DFT results

formula; symmetry; system; functional; remark; result; experiment
Ni2InBi; P4mm; -; optPBE-vdW; -; V/N 19 Å^3/atom; -
MoSSe on PtSeS; -; -; r2SCAN+rVV10 with HSE06 band edges; this method failed a lab check: barrier for holes; VBO (PtSeS relative to MoSSe) -1.035 eV; -
ScCl3 (scandium trichloride); R-3; valence-band holes; r2SCAN + SOC; -; "S at carrier concentration 1e+18 cm⁻³ and T = 900 K 791 μV K⁻¹; S at carrier concentration 1e+19 cm⁻³ and T = 900 K 593 μV K⁻¹; S at carrier concentration 1e+20 cm⁻³ and T = 900 K 396 μV K⁻¹; S at carrier concentration 1e+21 cm⁻³ and T = 900 K 209 μV K⁻¹"; -
Ga2SeS; P-3m1; -; r2SCAN+rVV10 shifted to the HSE06 gap; -; "n(0) 2.58; ε∞ 6.65; refractive index at 589 nm 2.76; birefringence Δn at long wavelengths 0.050; birefringence Δn at 589 nm 0.016; direct optical absorption onset E_onset at 1 μm⁻¹ 2.46 eV"; Ga2SeS (alloy, P63/mmc): electronic permittivity 6.21 (single-oscillator fit of optical refractive index)
Li4Ga3Si3O12Br sodalite; -; -; DFT-r2SCAN; -; "electron density-of-states effective mass 0.49 m0; Nc at 300 K 8.7e+18 per cm³; CB1–CB2 separation 1.65 eV; hole mass 36 m0; valence band DOS mass 35 m0; effective valence band density of states (300 K) 5.1e+21 per cm³"; -
Rh2NiSb; Pmmn; -; DFT-r2SCAN; -; DOS(EF) 0.72 per eV per atom; -
BiSb2; Cm; -; r2SCAN+rVV10; -; heat of formation 0.0 eV/atom; -
V2O5 (divanadium pentoxide); Cmcm; -; r2SCAN+rVV10 shifted to the HSE06 gap; -; "n(0) 2.10; ε∞ 4.42; refractive index at 589 nm 2.19; birefringence Δn at long wavelengths 0.066; birefringence Δn at 589 nm 0.073; νd 17"; V2O5 (Pmmn): refractive index 2.42, electronic permittivity 4
dhcp cobalt metal; -; -; DFT-r2SCAN; -; "worst-axis ρ0λ 7.58 ×10⁻¹⁶ Ω m²; spin polarization of the current 59 %"; -
post-perovskite CaPtO3; -; -; r2SCAN+rVV10; -; theoretical bandgap 1.7 eV; -
BeAl2O4(100)/Ni(001) interface; -; -; r2SCAN+rVV10; this method failed a lab check: a work of adhesion's change between two substrates; "work of separation 1.95 J m-2; interfacial work of adhesion (bounded above by 2γ of the metal) 1.95 J m-2; contact angle 109 °"; -
Y3O3Se; R-3; -; DFT-r2SCAN; -; "Y-projected mean phonon frequency 181 cm⁻¹; O-projected mean phonon frequency 398 cm⁻¹; Se-projected mean phonon frequency 155 cm⁻¹"; -
KPt2S3; R-3m; -; DFT-r2SCAN; -; maximum polar-mode LO frequency ωLO 334 cm⁻¹; -
NaTl2InBr6; R-3; -; r2SCAN+rVV10 shifted to the HSE06 gap; -; "direct optical absorption onset E_onset at 1 μm⁻¹ 3.58 eV; theoretical optical absorption onset relative to Eg 0.28 eV; direct optical absorption onset E_onset at 10 μm⁻¹ 4.20 eV; 589 nm absorption coefficient due to k-conserving transitions 0.00 per μm; ideal solar cell efficiency η (thickness L = 0.5 μm, direct absorption) 0.9 %"; -
BeZnSi2As4; I-4; Pr on Zn's site, in the growth that favours it most; r2SCAN with HSE06 band edges; -; "defect formation energy ΔHD,q (q = +1, EF = EV) 2.54 eV; defect formation energy ΔHD,q (q = -1, EF = EV) 5.46 eV; defect formation energy ΔHD,q (q = -2, EF = EV) 7.65 eV; defect formation energy ΔHD,q (q = -3, EF = EV) 9.73 eV"; -
CuHg2InS4; Pmn2_1; valence-band holes; r2SCAN + SOC; The undoped crystal's own electrons and holes change the coefficient by 10 μV/K or more up to 10¹⁹ per cm³ at 300 K, up to 10²⁰ at 600 K and up to 10²⁰ at 900 K, and the second set's often at heavier doping and lower temperature too. Those values, of which some even have their sign reversed, hang on the gap, and on giving electrons and holes the same relaxation time. r2SCAN usually makes a gap too narrow. HSE06 gives these bands a gap of 0.73 eV; "highest power factor normalised by the relaxation time at 300 K 9.0 ×10¹⁰ W/(m K² s); highest power factor normalised by the relaxation time at 600 K 22 ×10¹⁰ W/(m K² s); highest power factor normalised by the relaxation time at 900 K 28 ×10¹⁰ W/(m K² s)"; -
cubic ZnS(110) on top of Sc2S3(001); -; -; r2SCAN+rVV10; -; "work of separation 1.21 J m-2; shortest interfacial contact distance 2.32 Å; interface dipole potential step ΔV 0.603 eV"; -
Ca3SnBr8; R-3m; -; r2SCAN+rVV10; -; "principal component of the electric field gradient at the tin site 1.37 ×10²¹ V/m²; ηQ(Sn) 0.00"; -
CsMnGaF6; Imma; -; r2SCAN+U; -; "antiferromagnetic ordering temperature 8.1 K; magnetic transition temperature (MFA) 29 K; Weiss temperature -29 K; width of the magnon spectrum 3.0 meV; largest spin-wave velocity 1.7 km s⁻¹; slowest magnon speed 0.35 km s⁻¹"; -
CoReO4; Cmmm; -; DFT-HSE06; -; "largest unsigned sphere-projected magnetic moment among cobalt sites 2.57 μB; largest unsigned sphere-projected magnetic moment among rhenium sites 0.47 μB"; -
quadruple perovskite NaMn7O12; Im-3; -; r2SCAN+U; -; "R at λ = 450 nm 20 %; R at λ = 550 nm 17 %; R at λ = 633 nm 20 %; R at λ = 650 nm 20 %"; -
WSb3(PO4)6; R3; -; r2SCAN+U shifted to the HSE06 gap; -; "n(0) 1.88; ε∞ 3.54; refractive index at 589 nm 1.72; birefringence Δn at long wavelengths 0.018; birefringence Δn at 589 nm 0.045; direct optical absorption onset E_onset at 1 μm⁻¹ 1.63 eV"; -
Fe3Rh4Al; Pmmm; -; DFT-r2SCAN; -; DOS(EF) 0.61 per eV per atom; -
PtTeIBr; P2_1/m; -; r2SCAN+rVV10 shifted to the HSE06 gap; -; "n(0) 4.20; ε∞ 17.6; refractive index at 589 nm 5.21; birefringence Δn at long wavelengths 1.138; birefringence Δn at 589 nm 1.116; direct optical absorption onset E_onset at 1 μm⁻¹ 1.10 eV"; -
Xe(100) on top of ZnSnAs2(110), lattice match 4; -; -; r2SCAN+rVV10; -; "work of separation 0.124 J m-2; shortest interfacial contact distance 3.93 Å; interface dipole potential step ΔV -0.151 eV"; -
In5Cl9(10-11) on SnO2(110); -; -; r2SCAN+rVV10 with HSE06 band edges; -; "VBO (In5Cl9 relative to SnO2) 1.58 eV; CBO (In5Cl9 relative to SnO2) 2.41 eV"; -
Y2Zn2Te; P-6m2; -; DFT-r2SCAN; -; DOS at EF with SOC 0.58 per eV per atom; -
MgZr3Rh4; R-3m; neutral Mg vacancy, 32-atom cell; HISS; -; density of electronic states g(E) within roughly 0.4 eV on either side of the Fermi level 0.521 states/eV per atom; -
Pt9AgGa2; P4/mmm; -; DFT-r2SCAN; -; "real dielectric function ε1(633 nm) -3.7; imaginary part of the dielectric constant at a wavelength of 633 nm 31"; -
Ti7GeO16; P1; -; r2SCANh; -; theoretical bandgap 3.7 eV; -
YMg3Cu; Cmmm; -; DFT-r2SCAN; -; "4d-projected local density of states at the Fermi level per eV per yttrium atom 1.37; 3d-projected local density of states at the Fermi level per eV per copper atom 0.071"; -
Ge3Si4C3; Cm; neutral Ge vacancy (next to 4 Si), 30-atom cell, from the pure elements; SevenNet-l3i5 (machine-learned potential); -; formation energy -0.1 eV; -